Computed values

## TiTaCAs in P-3m1
r²SCAN results
hull distance: 25 meV atom⁻¹
cohesive energy: 6.66 eV atom⁻¹
N(E_F): 0.18 per eV per atom
unrenormalised electronic heat capacity coefficient: 1.72 mJ/(mol K²)
crystallographic density D_x: 9.54 g/cc
formation energy E_f calculated with spin–orbit coupling (SOC): -0.876 eV atom⁻¹

## CdFe2Y3 in P4/mmm
PBEsol+DMFT results
electronic specific heat coefficient C_el/T: 52.068 mJ/(mol K²)

## dimolybdenum carbide (Mo2C) in Pnnm
PBEsol+DMFT results
electronic specific heat coefficient C_el/T: 4.710 mJ/(mol K²)
experimental value: Mo2C (Pbcn): Sommerfeld coefficient = 5.61 mJ/(mol K²) (at a low temperature, from the heat capacity, on a polycrystal)

## CuBa2O2Br in R-3m
r2SCAN+rVV10 results
constant-volume heat capacity at 50 K: 57.6 J/(mol K)
constant-volume heat capacity at 100 K: 93.6 J/(mol K)
constant-volume heat capacity at 200 K: 122.4 J/(mol K)
constant-volume heat capacity at 298 K: 134.4 J/(mol K)
constant-volume heat capacity at 600 K: 145.2 J/(mol K)
constant-volume heat capacity at 1000 K: 148.2 J/(mol K)

## CaCu4In in F-43m
GGA-PBEsol results
lowest zone-center optical phonon frequency (negative if imaginary): 105.6 cm⁻¹
average linear CTE at 300 K: 17.10 ×10⁻⁶ K⁻¹
Grüneisen coefficient at a temperature of 300 K: 1.929
heat capacity at constant pressure (300 K): 148.92 J/(mol K)
entropy at 298.15 K: 215.64 J/(mol K)

## amorphous Pb10Te90 oxide
r2SCAN+rVV10 results
remark: a learned potential made the glass
S_vib(300 K): 3.05 k_B per atom
ZPE: 59.2 meV atom⁻¹

## ZrNbCrC in P-6m2
PBEsol+DMFT results
electronic specific heat coefficient C_el/T: 18.592 mJ/(mol K²)

## NiCr2V3 in P4/mmm
r²SCAN results
hull distance: 77 meV atom⁻¹
cohesive energy: 4.31 eV atom⁻¹
N(E_F): 0.70 per eV per atom
unrenormalised electronic heat capacity coefficient: 9.84 mJ/(mol K²)
crystallographic density D_x: 6.97 g/cc

## Co5Fe6Mn in Cmmm
r²SCAN results
hull distance: 62 meV atom⁻¹
cohesive energy: 4.71 eV atom⁻¹
N(E_F): 0.46 per eV per atom
unrenormalised electronic heat capacity coefficient: 13.1 mJ/(mol K²)
crystallographic density D_x: 8.20 g/cc

## V2FeTe4 in C2/m
r²SCAN results
hull distance: 68 meV atom⁻¹
cohesive energy: 3.69 eV atom⁻¹
N(E_F): 0.32 per eV per atom
unrenormalised electronic heat capacity coefficient: 5.32 mJ/(mol K²)
crystallographic density D_x: 6.55 g/cc
formation energy E_f calculated with spin–orbit coupling (SOC): -0.389 eV atom⁻¹

## NiTa in Pm-3m, on the lattice of TaCu
PBEsol+DMFT results
electronic specific heat coefficient C_el/T: 7.916 mJ/(mol K²)

## NiAl with 5 of 10 Al atoms replaced by Pb
r²SCAN results
remark: it fails the test of stability
volume change vs. the unreacted elements: -4.48 %
formation enthalpy: -0.147 eV/atom
E(compound) − E(competing phases): 0.24 eV/atom

## Zn2AuCa in Cmcm
r²SCAN results
hull distance: 50 meV atom⁻¹
cohesive energy: 2.59 eV atom⁻¹
N(E_F): 0.47 per eV per atom
unrenormalised electronic heat capacity coefficient: 4.44 mJ/(mol K²)
crystallographic density D_x: 7.56 g/cc
formation energy E_f calculated with spin–orbit coupling (SOC): -0.490 eV atom⁻¹

## Sc2Rh5BeB2 in P4/mbm
r²SCAN results
hull distance: 0.0 meV atom⁻¹
cohesive energy: 6.03 eV atom⁻¹
N(E_F): 0.39 per eV per atom
unrenormalised electronic heat capacity coefficient: 9.1 mJ/(mol K²)
crystallographic density D_x: 8.43 g/cc

## hexagonal K2SiF6 in P63mc
r²SCAN results
constant-volume heat capacity at 50 K: 49.5 J/(mol K)
constant-volume heat capacity at 100 K: 93.6 J/(mol K)
constant-volume heat capacity at 200 K: 147.6 J/(mol K)
constant-volume heat capacity at 298 K: 178.2 J/(mol K)
constant-volume heat capacity at 600 K: 209.7 J/(mol K)
constant-volume heat capacity at 1000 K: 218.7 J/(mol K)

## Ag2Ni3Ba in P6/mmm
PBEsol+DMFT results
electronic specific heat coefficient C_el/T: 27.276 mJ/(mol K²)

## Ga5Ru3Y2 in Ibam
r²SCAN results
hull distance: 11 meV atom⁻¹
cohesive energy: 4.72 eV atom⁻¹
N(E_F): 0.57 per eV per atom
unrenormalised electronic heat capacity coefficient: 13.5 mJ/(mol K²)
crystallographic density D_x: 7.78 g/cc

## melt-quenched amorphous Al–Si–Zr–O (30.8 at.% Al, 5.4 at.% Si, 2.3 at.% Zr and 61.5 at.% O)
r2SCAN+rVV10 results
remark: a learned potential made the glass
S_vib(300 K): 1.61 k_B per atom
ZPE: 91.9 meV atom⁻¹

## Ti2GaN in R-3m
PBEsol+DMFT results
electronic specific heat coefficient C_el/T: 5.160 mJ/(mol K²)

## dinickel silicide (Ni2Si) in I4/mmm
PBEsol+DMFT results
electronic specific heat coefficient C_el/T: 6.234 mJ/(mol K²)

## CuPtNi4 in Cmmm
r²SCAN results
hull distance: 46 meV atom⁻¹
cohesive energy: 4.73 eV atom⁻¹
N(E_F): 1.27 per eV per atom
unrenormalised electronic heat capacity coefficient: 18.00 mJ/(mol K²)
crystallographic density D_x: 11.8 g/cc
formation energy E_f calculated with spin–orbit coupling (SOC): -0.026 eV atom⁻¹

## WNbC in P4/nmm
PBEsol+DMFT results
electronic specific heat coefficient C_el/T: 3.414 mJ/(mol K²)

## In2Rh3La5 in I2_13
r²SCAN results
hull distance: 14 meV atom⁻¹
cohesive energy: 4.82 eV atom⁻¹
N(E_F): 1.06 per eV per atom
unrenormalised electronic heat capacity coefficient: 25.0 mJ/(mol K²)
crystallographic density D_x: 7.69 g/cc

## Ta4Ni in I4/m
PBEsol+DMFT results
electronic specific heat coefficient C_el/T: 14.650 mJ/(mol K²)

## Al4CuPt3Y2 in P-4m2
r²SCAN results
hull distance: 29 meV atom⁻¹
cohesive energy: 5.39 eV atom⁻¹
N(E_F): 0.62 per eV per atom
unrenormalised electronic heat capacity coefficient: 14.7 mJ/(mol K²)
crystallographic density D_x: 8.58 g/cc
formation energy E_f calculated with spin–orbit coupling (SOC): -1.028 eV atom⁻¹

## IrMgGd4 in F-43m
r²SCAN results
hull distance: 0.0 meV atom⁻¹
cohesive energy: 4.56 eV atom⁻¹
N(E_F): 0.63 per eV per atom
unrenormalised electronic heat capacity coefficient: 8.88 mJ/(mol K²)
crystallographic density D_x: 8.43 g/cc
formation energy E_f calculated with spin–orbit coupling (SOC): -0.405 eV atom⁻¹

## GeNb2O7 in Pnma
PET-MAD, harmonic, at constant volume, on a structure that the potential relaxed and DFT didn't results
constant-volume heat capacity C_V at 298 K (MLIP, harmonic approximation): 185 J/(mol K)

## SrAg2V4O12 in P4/nbm
r²SCAN results
constant-volume heat capacity at 50 K: 89 J/(mol K)
constant-volume heat capacity at 100 K: 188 J/(mol K)
constant-volume heat capacity at 200 K: 298 J/(mol K)
constant-volume heat capacity at 298 K: 357 J/(mol K)
constant-volume heat capacity at 600 K: 431 J/(mol K)
constant-volume heat capacity at 1000 K: 458 J/(mol K)

## Ba2Pd2In in Fdd2
r²SCAN results
hull distance: 10 meV atom⁻¹
cohesive energy: 3.58 eV atom⁻¹
N(E_F): 0.69 per eV per atom
unrenormalised electronic heat capacity coefficient: 8.15 mJ/(mol K²)
crystallographic density D_x: 6.96 g/cc

## TiU2Na3S6 in C2/m
r²SCAN results
hull distance: 27 meV atom⁻¹
cohesive energy: 4.74 eV atom⁻¹
N(E_F): 0.26 per eV per atom
unrenormalised electronic heat capacity coefficient: 7.4 mJ/(mol K²)
crystallographic density D_x: 4.95 g/cc
formation energy E_f calculated with spin–orbit coupling (SOC): -1.687 eV atom⁻¹

## gallium(III) telluride (Ga2Te3) in Imm2
r2SCAN+rVV10 results
vibrational entropy at 50 K: 40.5 J/(mol K)
vibrational entropy at 100 K: 93.0 J/(mol K)
vibrational entropy at 200 K: 166.0 J/(mol K)
vibrational entropy at 298 K: 212.5 J/(mol K)
vibrational entropy at 600 K: 298.0 J/(mol K)
vibrational entropy at 1000 K: 361.5 J/(mol K)
experimental value: Ga2Te3 (cubic zinc blende with disordered cation vacancies, F-43m): standard entropy = 214.2 J/(mol K) (powder, 298 K, integration of measured heat capacity)

## LaAg5 in P6/mmm
r²SCAN results
hull distance: 36 meV atom⁻¹
cohesive energy: 3.21 eV atom⁻¹
N(E_F): 0.52 per eV per atom
unrenormalised electronic heat capacity coefficient: 7.38 mJ/(mol K²)
crystallographic density D_x: 8.84 g/cc